wurtzite InN [P63mc] / PBEsol on HSE06 bands + SOC / directionally averaged hole mobility at 300 K 50.71 cm²/Vs / in-plane (ab) hole mobility at 300 K 55.13 cm²/Vs / out-of-plane (c-axis) hole mobility at 300 K 41.86 cm²/Vs / hole mobility along the stress direction at 300 K 41.86 cm²/Vs / mean transverse hole mobility μ$_h$ (⊥ loading axis, T = 300 K) 55.13 cm²/Vs; vs lab value: hole mobility 30 cm²/(V s) (wurtzite, 300 K)
BN [P-6m2], +3% biaxial strain in the (0001) plane, other dimensions held / GW (G0W0@PBE) / calculated lowest direct bandgap 5.749 eV; vs lab value: BN (hexagonal (layered), P63/mmc): smallest direct gap 6.42 eV (film, 300 K, photocurrent excitation spectroscopy)
c-boron arsenide / GFN1-xTB (tight binding) / volume 13.1 Å3/atom; vs lab value: volume 13.63 Å³/atom (diffraction)
magnesium oxide, at 1.5 GPa / r2SCAN+D4 / calculated lowest direct bandgap 5.892 eV; vs lab value: MgO (Fm-3m) at ambient pressure: band gap 7.8 eV
LaPd$_3$Ga$_2$ [P6mm, No. 183] / r²SCAN / ΔH$_f$ -0.84 eV per atom
Nb$_3$Mn$_6$Fe$_2$B$_4$ [Immm, No. 71] / r²SCAN (remark: the magnetic order is undecided) / magnetic moment per atom 0.72 μB/atom
GaInN2 [I-42d], on the lattice of ScInN2 / PBE0 / calculated VBM–CBM gap 1.59 eV; vs lab value: In0.5Ga0.5N (alloy, wurtzite, P63mc): band gap 1.75 eV (film, 295 K, optical absorption)
GeO2 [I41/amd] / GGA-PBEsol / D$_{calc}$ 5.508 g/cm³ / mean nearest-neighbour (NN) spacing 1.878 Å / cell length a 3.722 Å / c-axis lattice parameter 9.107 Å / shortest interatomic distance involving Ge 1.878 Å; vs lab value: GeO2 (amorphous): density 3600 kg/m³
potassium hexafluorophosphate [R-3m, No. 166] / r2SCAN0 / calculated lowest direct bandgap 11.53 eV / D$_{calc}$ 2.95 g/cm³ / energy above the lowest-energy combination of other phases -206 meV atom⁻¹; vs lab value: KPF6 (phase not stated): density 2.55 g/cm³ (298 K)
YTOS [I4/mmm, No. 139] / r²SCAN / D$_{calc}$ 4.25 g/cm³ / energy above the lowest-energy combination of other phases -34 meV atom⁻¹ / cohesive energy 6.63 eV per atom
BaPtH₄ [P2₁/c] / HSE / calculated VBM–CBM gap 3.52 eV
wurtzite cadmium oxide [P6$_3$mc, No. 186] / PET-OMAD-S (machine-learned potential) / bulk modulus B$_0$ 102 GPa; vs lab value: CdO (monteponite, Fm-3m): bulk modulus 148 GPa (isothermal)
Sc$_2$GaN$_3$ [I4/mmm, No. 139] / GGA-PBEsol / bulk modulus B$_0$ 211 GPa
SiO$_2$ with ATO topology at 310 K and 8 bar, Xe alone / VASP (PBE-D3) / intracrystalline diffusion barrier 0.713 RT / log10 of the Henry coefficient in mmol g⁻¹ bar⁻¹ 1.97
RbAuBrCl$_2$ [C2/m, No. 12] / r2SCAN+rVV10 with independent particles and HSE06's gap / ion-clamped dielectric constant within the independent-particle approximation (IPA) 6.71 / polarization anisotropy of the absorption onset 0.57 eV / optical absorption coefficient α at 589 nm 45.99 per μm
Sc3AlN4 [Pmmm] / TPSS / calculated VBM–CBM gap 0.39 eV
CsGaS$_2$-mC16 / HSE / calculated VBM–CBM gap 4.30 eV
chromium sulfide chloride [Pnma, No. 62] / GGA-PBE / D$_{calc}$ 3.24 g/cm³ / energy above the lowest-energy combination of other phases 60 meV atom⁻¹ / cohesive energy 3.74 eV per atom
Mn$_5$O$_8$ [Imm2, No. 44] / r2SCAN+U / D$_{calc}$ 4.55 g/cm³; vs lab value: Mn5O8 (phase not stated): density 4.85 g/cm³ (293 K)
lithium molybdate [Fd-3m, No. 227] / r²SCAN / magnetic moment per atom 0.00 μB/atom
Ba2SiO4 [P21/m] / GGA-PBE / magnetic moment per atom 0.00 μB/atom
monazite terbium phosphate / r²SCAN / ΔH$_f$ -3.29 eV per atom; vs lab value: TbPO4 (I41/amd): formation enthalpy -1969 kJ/mol, or -3.401 eV/atom (powder, 298.15 K, oxide-melt solution calorimetry)
ScAlO3 [R3c] / GGA-PBEsol (remark: doubtful) / electron effective mass 2.76 mₑ
cesium aluminate [Fd-3m, No. 227] / HSE / calculated VBM–CBM gap 6.14 eV
InGaAl₂N₄ [I4̄] / mBJ / calculated lowest direct bandgap 3.119 eV
CaF2-type cobalt disilicide, +1% uniaxial strain along [110] / r²SCAN / lowest zone-center optical phonon frequency (negative if imaginary) 329.7 cm-1 / electron-phonon interaction constant lambda 0.390 / mean free path of electrons at 300 K 10.92 nm
LaPd$_2$ [P6/mmm, No. 191], on the lattice of LaCu2 / PW91 / near-Fermi-level density of states (DOS, window half-width ≈ 0.2 eV) 0.683 states/eV per atom / ⟨v$_F$⟩ 3.852 10⁵ m/s
CsGaGe5AsTe [Amm2] / r²SCAN / ΔH$_f$ -0.23 eV per atom
Re$_3$B [Cmcm, No. 63] / GGA-PBE / D$_{calc}$ 18.89 g/cm³ / cohesive energy 7.65 eV per atom / DOS(E$_F$) 0.58 per eV per atom; vs lab value: density 19.355 g/cm³ (X-ray)
MgZnAl4O8 [F-43m] / GGA-PBEsol / electron effective mass 0.36 mₑ
Ga(NH3)2Cl3 [C2/m] / the Bethe-Salpeter equation (on r2SCAN's bands) / total oscillator strength of the lowest bright exciton 0.59 per nm³ / E(S$_1$) − E(T$_1$) 302.4 meV / first bright exciton's oscillator strength in its most strongly absorbed polarisation 1.8 per nm³ / BSE-calculated electron–hole binding energy of the lowest-lying spin-singlet exciton 1.002 eV / first bright exciton energy above S$_1$ 0.000 meV
MgHg2 [I4/mmm] / isotropic Eliashberg theory in r2SCAN / isotropic Eliashberg T$_c$ (r2SCAN) 0.9 K; vs lab value: superconducting temperature 4 K (tI6 (MoSi2))